| Formula | Space group | System | experiment | Functional | Remark | Result |
|---|---|---|---|---|---|---|
| NdTe (100) [Fm3̄m] on a MnPt (001) [P4/mmm] substrate | - | - | - | r2SCAN+rVV10 | - | work of separation (WoS) 2.49 J/m2; d_min (film–substrate) 2.66 Å; ΔΦ (film relative to the substrate) -2.03 eV |
| orthorhombic BaNi₂P₄ | - | - | - | DFT (r2SCAN) | - | interband ε2 at 3 eV 9.8; interband ε2 at 5 eV 6.7 |
| Sr₉O₇ | No. 187 | - | - | r2SCAN+rVV10 | - | cell volume per atom 20 Å³ per atom |
| TlPaCl₅ | No. 15 | - | - | r2SCAN+rVV10 | - | Cl 3p electron count per atom (filled states) 5.3; DOS-weighted average of E − E_VBM over occupied Cl 3p states -4.01 eV |
| RbSc₅S₈ | No. 12 | - | - | DFT (r2SCAN) | - | valence-band separation Ev1 − Ev2 0.00 eV |
| Hf₃Re₂Zn | No. 123 | - | - | DFT (r2SCAN) | - | σ_abs/V for a small spherical nanoparticle in water at λ = 400–700 nm 7.2 μm²/μm³; σ_abs/V for a small spherical nanoparticle in water at λ = 700–1350 nm 8.3 μm²/μm³ |
| DyNiSb (100) [F4̄3m] on a BaSnO₃ (100) [Pm3̄m] substrate | - | - | - | r2SCAN+rVV10 with HSE06 band edges | 4f levels left out | valence band offset of the film with respect to the substrate 3.39 eV; conduction band offset of the film with respect to the substrate 1.24 eV |
| EuRh3Ge7 | R-3c | 151Eu Mössbauer spectrum | - | DFT (r2SCAN) | - | Eu IS vs. EuF₃ -8.0 mm/s; Eu quadrupole coupling constant 3.63 mm/s; Vzz at the Eu nucleus 2.89 ×10²¹ V/m²; EFG asymmetry parameter η at the Eu site 0.00 |
| Co₂Ni₄In₂BC | No. 139 | - | - | DFT (r2SCAN) | without LO-TO splitting | highest-frequency Γ mode without LO–TO splitting 719 cm⁻¹ |
| HfRh | No. 71 | - | - | DFT (r2SCAN) | - | Drude plasma energy ħΩ_p 3.62 eV; Fermi-surface rms average of vF 4.62 ×10⁵ m/s; product of electrical resistivity ρ and carrier mean free path λ 18.7 ×10⁻¹⁶ Ω m²; minimum plasma frequency 2.60 eV; max. plasma freq. 4.08 eV; ρλ along the most favorable axis 14.3 ×10⁻¹⁶ Ω m² |
| CrWF₆ | No. 148 | - | - | r2SCAN+U | - | upper limit of the phonon spectrum 669 cm⁻¹; highest longitudinal-optic mode frequency at the Brillouin zone centre 665 cm⁻¹; ⟨ωph⟩ 305 cm⁻¹; Debye temperature from the mean phonon frequency 585 K; maximum phonon gap width Δω_max 79 cm⁻¹; vibrational energy at 0 K 56.7 meV atom⁻¹ |
| ScNbC2 | R-3m | - | - | PET-OMat-S (machine-learned potential) | - | arithmetic mean of the Voigt and Reuss shear moduli 161.0 GPa; aggregate Young's modulus Y (VRH) 388.4 GPa; elastic stiffness coefficient c11 440.4 GPa; elastic stiffness coefficient c12 107.7 GPa; elastic stiffness coefficient c13 121.2 GPa; elastic stiffness coefficient c33 405.0 GPa |
| Ga₂AlAsSe₃ | No. 8 | - | - | HSEsol | - | ΔHf -0.7 eV/atom |
| wurtzite AlAs | No. 186 | conduction-band electrons | - | HSE06+SOC | - | S (300 K, doping 1e+18 cm⁻³) -584 uV/K; S (300 K, doping 1e+19 cm⁻³) -387 uV/K; S (300 K, doping 1e+20 cm⁻³) -199 uV/K; S (300 K, doping 1e+21 cm⁻³) -59 uV/K |
| a-ITO (In:Sn = 62:38) | - | - | - | r2SCAN+rVV10 | a learned potential made the glass | k_min(300 K) in the Cahill-Pohl model 0.93 W/(m K); κ_min (Cahill-Pohl, high-T limit) 1.0 W/(m K); longitudinal speed of sound 5.15 km s⁻¹; transverse acoustic velocity 2.60 km s⁻¹ |
| Ti₄CoSi | No. 124 | - | - | DFT (r2SCAN) | - | Co quadrupolar coupling constant CQ (absolute value) 50.1 MHz; Co NQR frequency ν_NQR (highest line) 10.7 MHz; Vzz at the Si nucleus 3.90 ×10²¹ V/m²; EFG asymmetry parameter η at the Si site 0.00 |
| MgZn2-type GdRu₂ | - | - | - | DFT (r2SCAN) | - | Vzz at the Gd nucleus -1.30 ×10²¹ V/m²; EFG asymmetry parameter η at the Gd site 0.00; Gd quadrupolar coupling constant CQ (absolute value) 40.0 MHz; Gd NQR frequency ν_NQR (highest line) 20.0 MHz |
| V₂BC | No. 38 | in the unit cell of Ti₂BC | - | DFT (PBEsol) | - | lowest zone-center optical phonon frequency (negative if imaginary) 219.0 cm⁻¹ |
| Ti₄GaC₂Se | No. 187 | - | - | LDA+U | - | density of states within about 0.2 eV of the Fermi energy 0.268 states/eV per atom |
| CaY₄Al₅ | No. 123 | - | - | DFT (r2SCAN) | - | partial DOS of Ca 3d states at EF per eV and Ca atom 0.39; partial DOS of Y 4d states at EF per eV and Y atom 0.54; partial DOS of Al 3p states at EF per eV and Al atom 0.20 |
| Cs2NpSnTe4 | P2/m | - | - | r2SCAN+rVV10 shifted to the HSE06 gap | - | refractive index at 589 nm nearly normal to the ab plane 2.90; index of refraction at 589 nm along a principal axis tilted 3° from a 3.42; refractive index n along [010] at λ = 589 nm 3.54 |
| body-centered cubic V | - | uniaxial strain ε = -0.75% along [111] | unstrained V (Im-3m): resistivity 19.6 μΩ cm (electrical conductivity), electron–phonon coupling constant 0.82 (inversion of superconducting tunnelling spectra); unstrained V (bcc, Im-3m): resistivity 19 μΩ cm (293 K) | DFT (r2SCAN) | doubtful | phonon contribution to the basal-plane electrical resistivity at 300 K 31.24 μΩ·cm; 300 K lattice-scattering resistivity along c 31.24 μΩ·cm; λe-ph 2.006; conduction-electron mean free path at 300 K 1.309 nm |
| Ho₃Ni₂Sn₃ | No. 63 | - | - | DFT (r2SCAN) | - | average formation energy E_f for a vacancy set 1.74 eV |
| Al₃PAs₂ | No. 44 | biaxially strained by +1.5% in the (001) plane | - | DFT (r2SCAN) | - | longest P bond length in the first coordination shell 2.405 Å; strain along the (001) plane normal -1.468 % |